Computed values

RbBrCl (I4/mmm)
functional: r2SCAN+rVV10
nearest neighbours (Br–Br): 2.44 Å
nearest neighbours (Br–Cl): 2.82 Å
nearest neighbours (Rb–Cl): 3.24 Å

sodium lanthanum titanium sulfide Na3La2TiS6 (C2/m)
functional: r²SCAN
magnetic moment: 0.00 μB per atom

barium yttrium nickel oxide BaYNiO4 (I4mm)
functional: r2SCAN+U
field gradient Vzz (Ba): -2.11 ×10²¹ V/m²
field gradient's asymmetry (Ba): 0.00
quadrupole coupling size (Ba): 12.0 MHz
highest NQR line (Ba): 6.01 MHz
field gradient Vzz (Y): -9.75 ×10²¹ V/m²
field gradient's asymmetry (Y): 0.00

GeB2Te (I-42d)
functional: r²SCAN
density: 5.71 g/cm³
energy above competing phases: 377 meV/atom
cohesive energy: 4.29 eV/atom

BAsSe4 (I-4)
functional: r2SCAN+rVV10
volume: 23.8 Å³ per atom

La-Au-Zn compound La6AuZn5 (Immm)
functional: r²SCAN
remark: metallic, and in good metals electrons carry most of the heat
bulk over shear modulus: 2.09
longitudinal sound speed: 3.50 km/s
transverse sound speed: 1.89 km/s
mean sound speed: 2.11 km/s
Debye temperature: 210 K
minimum lattice thermal conductivity: 0.45 W/(m K)

Al-terminated 211 MAX-type Ta2AlC (0001)/Bi (0001) interface
functional: r2SCAN+rVV10
work of separation: 1.12 J/m²
work of adhesion (at most twice the metal's surface energy): 0.62 J/m²
contact angle: 0 degrees
spacing: 2.42 Å

SrMgBiH (P4/nmm)
functional: r²SCAN
bulk over shear modulus: 1.42
longitudinal sound speed: 3.52 km/s
transverse sound speed: 2.12 km/s
mean sound speed: 2.34 km/s
Debye temperature: 241 K
minimum lattice thermal conductivity: 0.52 W/(m K)

L12 GaFe3 (Pm-3m), under biaxial strain of -2% in the (001) plane
functional: HSE03
volume: 13.0 Å³ per atom
observed: unstrained GaFe3 (Pm-3m): volume = 12.45 Å³/atom (diffraction)

CuAu2InO6 (C2/c)
functional: r2SCAN+rVV10
hole mass (at 7° from a): 2.8 m_e
hole mass (along b): 3.6 m_e
hole mass (at 7° from the normal to the ab plane): 6.7 m_e

Al4AsP3 (P63mc)
functional: r2SCAN+rVV10
volume: 21.0 Å³ per atom

gold gallium oxide AuGaO2 (R-3m)
functional: HSE
computed band gap: 1.02 eV

titanium palladium antimonide Ti3Pd4Sb4 (I-42m)
functional: r2SCAN + spin-orbit coupling
remark: The undoped crystal's own electrons and holes change the coefficient by 10 μV/K or more up to 10¹⁸ per cm³ at 600 K and up to 10¹⁹ at 900 K, and the second set's often at heavier doping and lower temperature too. Those values hang on the gap, and on giving electrons and holes the same relaxation time
undoped carriers of each sign (600 K): 3.6e+17 per cm³
undoped carriers of each sign (900 K): 8.3e+18 per cm³

Ca-Ru-Al compound CaRuAl4 (Pmma)
functional: r²SCAN
shear modulus: 49.0 GPa
Young's modulus: 122 GPa
Poisson ratio: 0.24
density: 3.70 g/cm³
hydrostatic bulk modulus: 78.9 GPa
universal anisotropy index: 0.52

TaSnSe2 (P-6m2)
functional: GGA-PBEsol
bulk modulus: 70 GPa

ZrSiO4 (zirconium silicate) (I4_1/amd), N-on-O substitution complexed with a P-on-Si substitution (NO–PSi)
functional: PBE0
transition level above valence band (+2/+1): 1.44 eV
transition level above valence band (+1/0): 2.08 eV
transition level above valence band (0/-2): 6.41 eV

Nb2Se9 (P-1), at 300 K
functional: r2SCAN+rVV10
frequency below which heat is carried in 100 nm grains (50%): 32 cm-1
frequency below which heat is carried in 100 nm grains (90%): 65 cm-1

barium magnesium arsenide Ba2MgAs2 (Cmc2_1), p-type conduction
functional: HSE06 + spin-orbit coupling
Seebeck coefficient at 600 K (doping 1e+18 per cm³): 568 μV/K
Seebeck coefficient at 600 K (doping 1e+19 per cm³): 373 μV/K
Seebeck coefficient at 600 K (doping 1e+20 per cm³): 199 μV/K
Seebeck coefficient at 600 K (doping 1e+21 per cm³): 72 μV/K

Ni8Rh2Ge (C2/m)
functional: r²SCAN
formation energy: -0.05 eV per atom

Ba-Rh-Zn compound BaRh2Zn2 (I4/mmm)
functional: r²SCAN
reflectance (450 nm): 49 %
reflectance (550 nm): 49 %
reflectance (633 nm): 48 %
reflectance (650 nm): 47 %

SrO (strontium oxide) (P6_3/mmc), T = 600 K
functional: r²SCAN
median free path (heat carriers): 14 nm
median speed (heat carriers): 2.9 km/s
median lifetime (heat carriers): 3.3 ps

ordered Mg0.25Hg0.75O (P-4m2)
functional: GGA-PBEsol
lowest optical phonon at the zone centre (negative if imaginary): -27.97 cm⁻¹

RaGdSi4N7 (P63mc)
functional: r²SCAN
electron mass (in the ab plane): 0.43 m_e
electron mass (along c): 0.65 m_e

Y4ZnS2 (Cmcm)
functional: r²SCAN
unscreened plasma energy of free electrons: 2.48 eV
least unscreened plasma energy over polarisations: 1.88 eV
lowest plasmon: 13.89 eV
sunlight absorbed by an opaque piece: 52 %
daylight through a 10 nm film: 41 %
width of hyperbolic range: 0.00 eV